Computed values

When LiCrHfSe4 (P2/m, monoclinic) is calculated with r2SCAN, the average QTAIM atomic volume of Li is 3.8 Å³, the average QTAIM atomic volume of Cr is 10.8 Å³, the average QTAIM atomic volume of Hf is 13.0 Å³ and the average QTAIM atomic volume of Se is 31.9 Å³. We ran r2SCAN on a learned potential's paths on In migration by the vacancy mechanism in InRuO4 (P21/c) (charge: 3, path: the easiest) and found that its diffusion energy barrier is 1.82 eV. When BaMo3O10 (P21/c) is calculated with r2SCAN, the frequency of the most intense IR-active phonon is 578 cm⁻¹, the I_IR of the strongest band is 4733 km/mol, the total intensity of the IR-active modes is 15864 km/mol and the highest LO frequency of the IR-active modes is 1003 cm⁻¹. We ran HSE06 on La2ZnTi2O8 (P-4m2, tetragonal) and found that its calculated band gap is 3.94 eV. We ran r2SCAN on Ag3GeF7 (Cm) and found that its NLO coefficient d_powder is 6.26 pm/V, its maximum second-order NLO coefficient d for co-polarized fundamental and SH waves is 15.0 pm/V and its Miller's delta is 0.908 pm/V. When BiInSn2S5 (Cmc21, orthorhombic) is calculated with r2SCAN (remark: signs depend on the cell's orientation), the d31 coefficient for second-harmonic generation is 85.2 pm/V, the d33 coefficient for second-harmonic generation is 81.8 pm/V and the d32 coefficient for second-harmonic generation is -4.27 pm/V. We ran r2SCAN+U on Ag2Co2GeO6 (C2/m, monoclinic) and found that its E_hull is 69 meV/atom and its D_calc is 6.79 g/cm^3. When Ba3Mo2O8 (C2, monoclinic) is calculated with r2SCAN+U and HSE06, the frequency of the most intense IR-active phonon is 710 cm⁻¹, the I_IR of the strongest band is 2341 km/mol, the total intensity of the IR-active modes is 9774 km/mol and the highest LO frequency of the IR-active modes is 838 cm⁻¹. We ran r2SCAN+U on Ra2La2Cu2Ti2O11 (P4/mmm, tetragonal) and found that its magnetic moment per atom is 0.00 μB per atom. We ran r2SCAN on ScMgAu2Al2 (P-3m1, trigonal) and found that its interband contribution to ε_2 at 3 eV is 14 and its interband contribution to ε_2 at 5 eV is 7.0. We ran r2SCAN+U on FeCrIrO6 (P-31c, trigonal) and found that its per-atom electron population of the occupied O(2p) states is 4.9 and its occupied O 2p band centre relative to E_F is -3.90 eV. We ran r2SCAN on HfMnPt6 (P4/mmm, tetragonal) and found that its shear modulus is 97.2 GPa, its elastic modulus (E) is 256 GPa, its Poisson's ratio (μ) is 0.32, its D_calc is 18.7 g/cm^3, its bulk modulus is 236 GPa and its universal anisotropy index A^U is 0.34. When the (001) ordered AuIn0.5Ga0.5 surface (P21/m, monoclinic) (In-terminated, with Au beneath) is calculated with r2SCAN, the WF is 4.16 eV. We ran vdW-DF-cx on the (100) surface of W2Al5 (P4/mbm) (4.6 Å film) and found that its density of states N(E) averaged over approximately E_F ± 0.2 eV is 0.677 states/eV per atom. We ran r2SCAN on a neutral B vacancy in Mg2Rh5GaB2 (P4/mbm) (B-rich) and found that its defect formation enthalpy ΔH_f is 1.89 eV. When Tm2Te5O13 (P-1, triclinic) is calculated with r2SCAN+rVV10, the average net Bader charge per Tm atom is 2.28 e, the average net Bader charge per Te atom is 2.41 e and the average net Bader charge per O atom is -1.28 e. When La2PdPt4As3 (P-4m2, tetragonal) is calculated with r2SCAN, the interband contribution to ε_2 at 3 eV is 12 and the interband contribution to ε_2 at 5 eV is 8.1. We ran r2SCAN+rVV10 on SnSb2Te4 (R3m, rhombohedral) and found that its bulk modulus B is 32 GPa. In the lab, SnSb2Te4 (R-3m) shows a bulk modulus of 31.6 GPa (300 K, high-pressure powder XRD). When Mg6Ag2In (Immm) is calculated with r2SCAN, the DOS(E_F) is 0.31 per eV per atom. When MgMnCu4Cd2 (P4/mmm, tetragonal) is calculated with PBEsol, the reflectivity R(λ = 589 nm) is 73.50 %, the refractive index n (λ = 589 nm) is 1.352, the k (589 nm) is 3.857, the refractive index n (λ = 193 nm) is 0.837 and the k (193 nm) is 1.712. When β-cristobalite SiO2 (I-42d, tetragonal) is calculated with LAK, the hole effective mass (harmonic mean over directions) is 2.681 mₑ. When Fe3Cr3W8N16 (P-3m1, trigonal) is calculated with r2SCAN, the E_form is -0.54 eV per atom. We ran HSE06 on CuNi(CN)4 (Cmcm, orthorhombic) and found that its largest absolute integrated magnetization in any Cu atomic sphere is 0.76 μB. When ordered Sc0.25Al0.75N (R3m, rhombohedral) ((0001) in-plane biaxial strain of +1.5%, no out-of-plane cell relaxation) is calculated with r2SCAN, the lowest optical phonon frequency at Γ (imaginary shown as negative) is 106.3 cm⁻¹, the mean clamped-ion dielectric constant is 4.946, the zero-frequency electronic refractive index (directional average) is 2.224 and the signed birefringence (n_ε − n_ω) is -0.058.